compound  space group  system  functional  remark  result  experiment
In2CdRbP3  P42/mmc  -  hybrid DFT (HSE06)  -  theoretical energy gap 0.82 eV  -
W2NaCs3O8  P-3m1  -  DFT (r2SCAN)  -  r2SCAN-calculated ε_inf 2.69  -
zincblende GaAs  -  -  PBEsol on HSE06 bands+SOC  -  isotropically averaged electron mobility μe at 300 K 9181 cm²/(V s); average in-plane electron mobility at 300 K (strain plane) 9181 cm²/(V s); μe,⊥(300 K) along the strain-plane normal 9181 cm²/(V s); μh (300 K, directional average) 400.4 cm²/(V s); mean mobility of holes parallel to the strained plane at 300 K 400.4 cm²/(V s); hole mobility perpendicular to the strained plane at 300 K 400.4 cm²/(V s)  electron mobility 8500 cm²/(V s) (300 K, handbook's upper value for pure samples), hole mobility 400 cm²/(V s) (zincblende, 300 K, pure)
ZnTe, doped with 10^19.42 cm⁻³ P, grown at 600 °C with anion share 0.3  -  -  VASP (PBEsol)  -  log₁₀ of the hole density in cm⁻³ 19.42; EA − EV 0.0447 eV; chemical-potential supersaturation -0.0963 eV  -
TiCuAg2  P3m1  -  DFT (PBEsol)  -  lowest zone-center optical phonon frequency (negative if imaginary) 55.06 cm⁻¹  -
PdPtSe4  P21/c  (010) surface plane, 11.6 Å film  DFT (PBEsol)  -  surface energy per unit area 0.74 J/m^2  -
FePb2FrO6  Pm  -  r2SCAN+U  -  theoretical density 6.46 g cm⁻³; decomposition energy ΔEd (compound minus competing phases) 51 meV per atom  -
FeLi3N2  Ibam  -  DFT (r2SCAN)  -  theoretical minimum vertical gap between the valence and conduction bands 1.81 eV  -
ZrHfN  Cmmm  +2% uniaxial strain along [010], other dimensions held  DFT (PBEsol)  without LO-TO splitting  highest Γ-point phonon frequency 552 cm⁻¹  -
GaAlN2  P-4m2  -  DFT (PBEsol)  -  lowest zone-center optical phonon frequency (negative if imaginary) 161.0 cm⁻¹; average κL at 300 K 104.5 W m-1 K-1; phonon thermal conductivity perpendicular to the c-axis at 300 K 121.6 W m-1 K-1; phonon thermal conductivity along the c-axis at 300 K 70.21 W m-1 K-1; κl,avg (300 K, no isotope scattering) 112.1 W m-1 K-1  -
InSc3C  Pm-3m  on the lattice of Ti3InC  DFT (PBEsol)  -  vL (polycrystal) 8.326 km s⁻¹; S-wave velocity of the polycrystalline material 4.818 km s⁻¹; θD from the mean sound velocity 648.3 K  -
Ni3Sb  I4/mmm  -  DFT (PBEsol)  -  phonon contribution to the resistivity at T = 300 K along the best-conducting axis 11.29 uOhm cm; electrical resistivity anisotropy ratio (max/min) 1.39; resistivity due to phonon scattering at 77 K, calculated with Ziman's formula 2.28 uOhm cm; temperature coefficient of the phonon-limited resistivity at 300 K 0.36 % per K; electron momentum relaxation time at 300 K (Drude model) 12.7 fs; plasma frequency (PBEsol) 5.28 eV  -
HfZr2C3  P-3m1  on the lattice of Zr2TiC3  DFT (r2SCAN)  -  density of states within about 0.2 eV of the Fermi energy 0.126 states/eV per atom; orientationally averaged unscreened plasma frequency 3.355 eV; Drude plasma frequency for light polarized along c 3.383 eV; directionally averaged resistivity–mean free path product 31.57 10⁻¹⁶ Ω m²; basal-plane ρλ 32.30 10⁻¹⁶ Ω m²; ρλ product along [001] 30.20 10⁻¹⁶ Ω m²  -
Co3PtPd2O6  C2/m  (100) surface plane, 12.7 Å film  optB88-vdW  -  electron work function 5.50 eV  -
TlPO4  Cmcm  -  r2SCAN+rVV10  -  formation energy per atom -1.81 eV atom⁻¹  -
FeCuS2  P41212  -  DFT (r2SCAN)  -  maximum on-site magnetic moment 3.34 μB; spontaneous magnetization 0.00 T; energy of the lowest non-ferromagnetic order relative to the ferromagnetic state -441 meV per magnetic atom  FeCuS2 (chalcopyrite, I-42d): ordered moment 3.9 μB (for Fe)
Hg2SSe  P3m1  -  Stillinger-Weber (force field)  -  mean atomic volume 26.6 Å³ per atom  -
VBiP2Br2  Pm  atomically thin sheet, 1 layer  PBE+D3(BJ)  -  cleavage energy Ecl 0.41 J/m^2  -
ZnBiF6  P4/m  -  r2SCAN+rVV10, for the best-conducting or the mean polarisation  -  interband onset energy (interband ε₂ = 1, best-conducting or average polarisation) 0.74 eV; lowest plasmon energy (best-conducting or mean polarization) 1.98 eV  -
TaMoCo6  P4/mmm  -  EAM (force field)  -  lowest zone-center optical phonon frequency (negative if imaginary) 121.1 cm⁻¹  -
rhombohedral NaN3  -  -  DFT (PBEsol)  -  elastic stiffness c44 -0.52 GPa  -
LuHO  P4/nmm  -  vdW-DF-cx  -  formation energy per atom -2.36 eV atom⁻¹  -
Ir3LaB2  P6/mmm  -  DFT (PBEsol)  -  Allen–Dynes logarithmic average frequency 11.0 meV; clean-limit London penetration depth 60 nm; coherence length ξ of the defect-free superconductor 141 nm; relative spread of the superconducting gap Δk across the Fermi surface 105 %; electron–phonon coupling constant times mean square phonon energy 345 meV²  -
melilite-type CoBa2Ge2O7  -  -  DFT (r2SCAN)  the magnetic order is undecided  net magnetization 0.00 μ_B/atom  saturation moment per atom 0.2583 μB (in a saturating field, along c, 0.5 K, pulsed-field magnetization)
Sn3N4  P31c  -  optB88-vdW  doubtful  directionally averaged hole effective mass (harmonic mean) 1.555 m_e  -
Hg2O  P-3m1  -  r2SCAN+rVV10  -  formation energy per atom -0.22 eV atom⁻¹  -
YBr  C2/m  -  r2SCAN+rVV10  -  net magnetization 0.14 μ_B/atom  -
GaCuSeTe  Cc  (010) surface plane, 8.2 Å film  DFT (PBEsol)  -  surface ionization potential (IP) 5.04 eV  -
erniggliite (SnTl2As2S6)  -  -  DFT (PBE)  -  theoretical density 4.85 g cm⁻³; decomposition energy ΔEd (compound minus competing phases) -10 meV per atom; energy of cohesion 3.18 eV atom⁻¹  density 5.24 g/cm³ (erniggliite, X-ray density)
NbTaCuS4  P3m1  -  r2SCAN+rVV10  -  theoretical density 6.25 g cm⁻³; decomposition energy ΔEd (compound minus competing phases) 11 meV per atom; energy of cohesion 5.60 eV atom⁻¹; total density of states (TDOS) at EF 0.32 per eV per atom  -
SmLiS2  P63mc  -  DFT (r2SCAN)  4f moments left out  net magnetization 0.00 μ_B/atom  -
CrOF  P42/mmc  -  r2SCAN+rVV10  -  formation energy per atom -2.69 eV atom⁻¹  -